Calculated properties

* hexagonal CaTiSe3 (P6_3/mmc): hybrid DFT (HSE06) calculated band gap Eg 0.0 eV
* tetragonal RhSn2 (I4/mcm): r2SCAN+D3(BJ) calculated band gap Eg 0.0 eV; vs experiment: band gap 0 eV (C16, a metal, no gap)
* BaMgAuGe2 (F222): hybrid DFT (HSE06) calculated band gap Eg 0.0 eV
* tetragonal ordered AlSb0.5P0.5 (I-42d): GW (G₀W₀@HSE06) calculated band gap Eg 2.2 eV
* trigonal GeAtBr (P3m1): hybrid DFT (HSE06) calculated band gap Eg 2.4 eV
* LaCuPI (R-3m): hybrid DFT (HSE06) calculated band gap Eg 1.4 eV
* triclinic C11H6O4 (P-1): hybrid DFT (HSE06) calculated band gap Eg 3.8 eV
* trigonal V18Mo18C17O (P3m1), ISPIN = 1: DFT (r2SCAN) calculated band gap Eg 0.0 eV
* orthorhombic Li3NbO3 (Pnma): DFT (r2SCAN) calculated band gap Eg 1.8 eV
* orthorhombic SrLaAgSe3 (Cmcm): hybrid DFT (HSE06) calculated band gap Eg 2.3 eV
* orthorhombic Mg5Rh6Sn (Cmmm): rMS-RPBEl calculated band gap Eg 0.0 eV
* rhombohedral CuNbO3 (R-3), lattice parameters set to CuVO3 values: LDA+U calculated band gap Eg 1.6 eV; vs experiment: unstrained CuNbO3 (C2/m): band gap 2.0 eV (approximate value)
* ThOTe (P4/nmm): DFT (r2SCAN) calculated band gap Eg 1.1 eV; vs experiment: optical gap 1.45 eV (at an unstated temperature, by optical absorption, on a single crystal)
* Ca2NAt (R-3m): hybrid DFT (HSE06) calculated band gap Eg 2.5 eV
* tetragonal Sc4MoAl3 (I4/mmm): DFT (r2SCAN) calculated band gap Eg 0.0 eV
* monoclinic CsSbP2S7 (C2): r2SCAN+rVV10 calculated band gap Eg 2.2 eV
* rhombohedral Ag2InGaO4 (R-3m), 1/1 SL: mBEEF calculated band gap Eg 0.8 eV
* CaNb(BO3)2 (R-3): hybrid DFT (HSE06) calculated band gap Eg 2.1 eV
* SrLaTi2O5N (Pc): HSEsol calculated band gap Eg 2.8 eV
* trigonal Sr6Rh2Ag (P-31m): hybrid DFT (HSE06) calculated band gap Eg 0.0 eV
* tetragonal copper indium oxide (I-42d): DFT (r2SCAN) calculated band gap Eg 0.0 eV
* trigonal KMnNpCl6 (P-31c): hybrid DFT (HSE06) calculated band gap Eg 3.8 eV
* La6CuAs2 (P-62m): r2SCAN+rVV10 calculated band gap Eg 0.0 eV
* trigonal BaRaPd2O6 (P3m1): hybrid DFT (HSE06) calculated band gap Eg 3.4 eV